With r²SCAN shifted to the HSE06 gap, we obtain for triclinic KNdS2O8 (P-1, #2) a refractive index n at 25° from [010] (λ = 589 nm) of 1.65, an index of refraction at 589 nm for light polarized 50° from the c-axis of 1.69 and an index of refraction at 40° to the a-axis for a wavelength of 589 nm of 1.69. With HSE06 with spin–orbit coupling, we obtain for conduction electrons in orthorhombic ordered Mg0.5Cd0.5Te (Pmc21, #26) a 300 K Seebeck coefficient when doped to 1e+18 carriers per cubic centimeter of -257 μV K⁻¹, a 300 K Seebeck coefficient when doped to 1e+19 carriers per cubic centimeter of -96 μV K⁻¹ and a 300 K Seebeck coefficient when doped to 1e+20 carriers per cubic centimeter of -25 μV K⁻¹. Calculations on rhombohedral Al14Sb17 (R3m, #160) with r²SCAN+rVV10 yield a theoretical Eg of 0.66 eV. With DFT (r2SCAN), we obtain for tetragonal Sn2InY (I4/mmm, #139) a real part of the dielectric constant at a wavelength of 633 nm of -16 and an Im(ε) at 633 nm of 42. With r²SCAN+rVV10 shifted to the HSE06 gap, we obtain for monoclinic TlNaS3 (Cm, #8) a theoretical onset–gap separation (E_onset − E_gap) of 0.20 eV, a direct optical absorption onset E_onset at 10 μm⁻¹ of 2.31 eV, an absorption coefficient at 589 nm from direct transitions of 0.00 per μm and a limiting efficiency of a 0.5-micrometre-thick solar cell based on the direct absorption spectrum of 17.7 %. With DFT (r2SCAN), we obtain for rhombohedral AuIrBa2 (R3m, #160) ((0001) biaxial strain, ε = -2.4%) a unit-cell edge length a of 4.486 Å, a lattice parameter c of 25.73 Å, a calculated density of 7.375 g cm⁻³, an average nearest-neighbor distance ⟨dNN⟩ of 2.964 Å, a shortest Au nearest-neighbour distance of 2.590 Å and a d_max from Au to its first coordination shell of 2.590 Å. With DFT (r2SCAN), we obtain for the (01-11) surface of BaGa2H2 (P-3m1) (ending in H over Ga) a work function φ of 3.39 eV. With DFT (r2SCAN), we obtain for tetragonal NpPtRb2O6 (I4/mmm, #139) a Pt 5d contribution to N(EF) in states per eV per Pt atom of 0.79, a Np 6d contribution to N(EF) in states per eV per Np atom of 0.025, a Np 5f contribution to N(EF) in states per eV per Np atom of 0.29 and an O 2p contribution to N(EF) in states per eV per O atom of 0.18. Calculations on rhombohedral TcLi2I6 (R-3, #148) with r²SCAN+rVV10 yield a minimum Tc–I interatomic distance of 2.75 Å and a minimum Li–I interatomic distance of 2.92 Å. Calculations on monoclinic ZnCd5S4Se2 (Cm, #8) with hybrid DFT (HSE06) yield a unit-cell edge length a of 21.70 Å, a unit cell dimension b of 4.156 Å, a lattice parameter c of 6.811 Å, a calculated density of 4.939 g cm⁻³, an average nearest-neighbor distance ⟨dNN⟩ of 2.504 Å and a cell angle beta (conventional cell) of 90.10 degrees. Calculations on orthorhombic Zn9Rh2Y3 (Immm, #71) with DFT (r2SCAN) yield an unscreened plasma frequency of 3.71 eV, a Fermi velocity vF (rms) of 4.06 ×10⁵ m/s, an electrical resistivity times electron MFP of 15.9 ×10⁻¹⁶ Ω m², a minimum plasma frequency of 2.77 eV, a max. plasma freq. of 4.40 eV and a ρλ product along the best axis of 11.7 ×10⁻¹⁶ Ω m². Calculations on rhombohedral ordered Sr0.25Ca0.75Zn2 (R3m, #160) with DFT (r2SCAN) yield a real part of the dielectric constant at a wavelength of 633 nm of -16 and an Im(ε) at 633 nm of 8.0. Calculations on a Ge interstitial in orthorhombic germanium monosulfide with r²SCAN+rVV10 with HSE06 band edges (remark: further charges may be stable) yield a (2+/0) transition level above the valence band of 0.68 eV and a (2+/0) transition level below the conduction band of 1.01 eV. Calculations on orthorhombic silver telluride (P212121, #19) with r²SCAN with spin–orbit coupling (remark: The undoped crystal's own electrons and holes change the coefficient by 10 μV/K or more up to 10²⁰ per cm³ at 300 K, up to 10²⁰ at 600 K and up to 10²⁰ at 900 K, and the second set's often at heavier doping and lower temperature too. Those values, of which some even have their sign reversed, hang on the overlap, and on giving electrons and holes the same relaxation time. r2SCAN can close a real gap. HSE06 gives these bands no gap) yield a S_undoped(300 K) of 2 μV K⁻¹, a S_undoped(600 K) of -6 μV K⁻¹ and a S_undoped(900 K) of -12 μV K⁻¹. With r²SCAN shifted to the HSE06 gap, we obtain for cubic HgCa3F8 (Pm-3m, #221) a direct optical absorption onset E_onset at 10 μm⁻¹ of 6.73 eV, an absorption coefficient at 589 nm from direct transitions of 0.00 per μm and a limiting efficiency of a 0.5-micrometre-thick solar cell based on the direct absorption spectrum of 0.0 %. Calculations on hole carriers in orthorhombic PtBaS2 (Cmcm, #63) with HSE06 with spin–orbit coupling yield a highest power factor normalised by the relaxation time at 300 K of 22 ×10¹⁰ W/(m K² s), a highest power factor normalised by the relaxation time at 600 K of 39 ×10¹⁰ W/(m K² s) and a highest power factor normalised by the relaxation time at 900 K of 49 ×10¹⁰ W/(m K² s). Calculations on SrS2 (I4/mcm) with rSCAN yield a theoretical Eg of 1.63 eV. Measurements on SrS2 (C2/c) find a band gap of 2.47 eV (nanostructure, diffuse reflectance). Calculations on cubic PtBaGe (P213, #198) with DFT (r2SCAN) yield a formation energy per atom of -1.02 eV per atom. With r²SCAN with spin–orbit coupling, we obtain for C16H9MnO6 (P-1) a spin splitting of the valence band of 0.00 meV, a linear-in-k valence-band spin-splitting parameter of 0.00 eV Å, a spin splitting ΔCB of 0.00 meV and a CB spin-splitting coefficient α of 0.00 eV Å. Calculations on monoclinic Sc2Cu2O5 (P21/m, #11) with r²SCAN+U yield a compression modulus of 140 GPa. Calculations on Y3ScS6 (R-3) with DFT (r2SCAN) yield an Y phonon band center of 145 1/cm, a Sc phonon band center of 211 1/cm and a S phonon band center of 230 1/cm. With hybrid DFT (HSE06), we obtain for triclinic Mn6SbO12 (P-1, #2) a formation energy per atom of -1.67 eV per atom. With DFT (PBEsol), we obtain for a Zn dopant on a Si site in hexagonal silica (P6322, #182) (1 out of 12) a net spin magnetisation per cell of 2 Bohr magnetons and a largest single-site spin moment (m_max) of 0.293 Bohr magnetons. Calculations on cubic SnTiFe2 (Fm-3m, #225) (temperature: 300) with Boltzmann equation in PET-MAD, on a structure that the potential relaxed and DFT didn't yield a relative weight of the Wigner coherence term in κ_lat at 300 K (BTE with an ML interatomic potential) of 0.61 %, a fraction of the scattering of heat-carrying phonons arising from four-phonon (4ph) processes at 300 K in a Boltzmann transport calculation with a machine learning interatomic potential (MLIP) of 5.0 %, a MLIP-BTE mean free path Λ50 at 50% thermal conductivity accumulation at 300 K of 47.5 nm, a lattice thermal conductivity along the a axis at 300 K from the Boltzmann transport equation with a machine learning interatomic potential of 25.01 W/(m·K), a κph,b (300 K, MLIP + BTE) of 25.01 W/(m·K) and a c-axis lattice thermal conductivity at 300 K from the Boltzmann transport equation with a machine-learned potential of 25.01 W/(m·K).